Computed values

Within r2SCAN+rVV10, La6CuTe5 [C2/m] is found to have a volume of 33 Å³/atom.
CsCO<sub>2</sub>N<sub>6</sub> [P2<sub>1</sub>/c, #14] was studied in r2SCAN, where its volume equals 16 Å³/atom. Measurements on CsCO2N6 (P21/c) find a volume of 15.32 Å³/atom (173 K, diffraction).
the calcium gold germanide Ca<sub>2</sub>Au<sub>3</sub>Ge<sub>2</sub> [C2/m, #12] was studied in r2SCAN, where its volume equals 21 Å³/atom.
monoclinic LiVO3 [C2/c] was studied in r2SCAN, where its volume equals 12 Å³/atom.
Within r2SCAN, FeCo3 [Immm] is found to have a volume of 11 Å³/atom.
C<sub>12</sub>H<sub>14</sub>N<sub>2</sub>O<sub>4</sub>SZn [P-1, #2] was studied in r2SCAN+rVV10, where its volume equals 9 Å³/atom.
intermetallic Pd<sub>2</sub>Au<sub>3</sub>In<sub>3</sub> [P-62m, #189] was studied in r2SCAN, where its volume equals 18 Å³/atom.
Within PBEsol, VMoPd [P4/nmm] is found to have a volume of 14 Å³/atom.
intermetallic Co<sub>2</sub>NiIn<sub>3</sub> [P4/mmm, #123] was studied in MACE-MPA-0 (machine-learned potential), where its volume equals 15 Å³/atom.
Within PET-OMat-S (machine-learned potential), BaMg3Ag2 [P6/mmm] is found to have a volume of 26 Å³/atom.
Within r2SCAN, intermetallic Sc<sub>6</sub>Pd<sub>7</sub>Al<sub>16</sub> [Fm-3m, #225] is found to have a volume of 16 Å³/atom.
Ba2GdNbO6 [I4/m] was studied in r2SCAN, where its volume equals 15 Å³/atom. As measured, Ba2GdNbO6 (I4/m) has a volume of 15.33 Å³/atom (diffraction).
Within r2SCAN+SOC, Hg<sub>2</sub>Pb<sub>4</sub>Se<sub>5</sub>Te [P-3m1, #164] is found to have a volume of 28 Å³/atom.
intermetallic Na<sub>8</sub>Sr [I4/mmm, #139] was studied in r2SCAN, where its volume equals 40 Å³/atom.
Within r2SCAN+rVV10, Hf2MoSe6 [C2/m] is found to have a volume of 25 Å³/atom.
the magnesium selenide MgSe [R-3m, #166] was studied in r2SCAN+rVV10, where its volume equals 29 Å³/atom.
Within PBEsol, the yttrium scandium antimonide Y<sub>5</sub>ScSb<sub>6</sub> [C2/m, #12] (-1.5% isotropic strain within the (001) plane) is found to have a volume of 28 Å³/atom.
the cesium gold selenide CsAuSe<sub>2</sub> [Cmcm, #63] was studied in r2SCAN+rVV10, where its volume equals 41 Å³/atom.
Within GFN1-xTB (tight binding), intermetallic PtAg<sub>6</sub> [I4/mmm, #139] is found to have a volume of 19 Å³/atom.
the thallium silver telluride TlAg<sub>5</sub>Te<sub>4</sub> [Immm, #71] was studied in r2SCAN+rVV10, where its volume equals 27 Å³/atom.
Within WC, the zinc thallium selenide Zn<sub>3</sub>Tl<sub>2</sub>Se<sub>6</sub> [R3, #146] is found to have a volume of 26 Å³/atom.
MgAs<sub>2</sub>Br<sub>2</sub> [R-3m, #166] was studied in HSE06+D3, where its volume equals 25 Å³/atom.
Within rev-vdW-DF2, SbH<sub>3</sub> [Ama2, #40] (remark: doubtful) is found to have a volume of 18 Å³/atom.
the sodium calcium bismuth oxide Na<sub>3</sub>CaBiO<sub>5</sub> [C2/m, #12] was studied in r2SCAN+rVV10, where its volume equals 13 Å³/atom.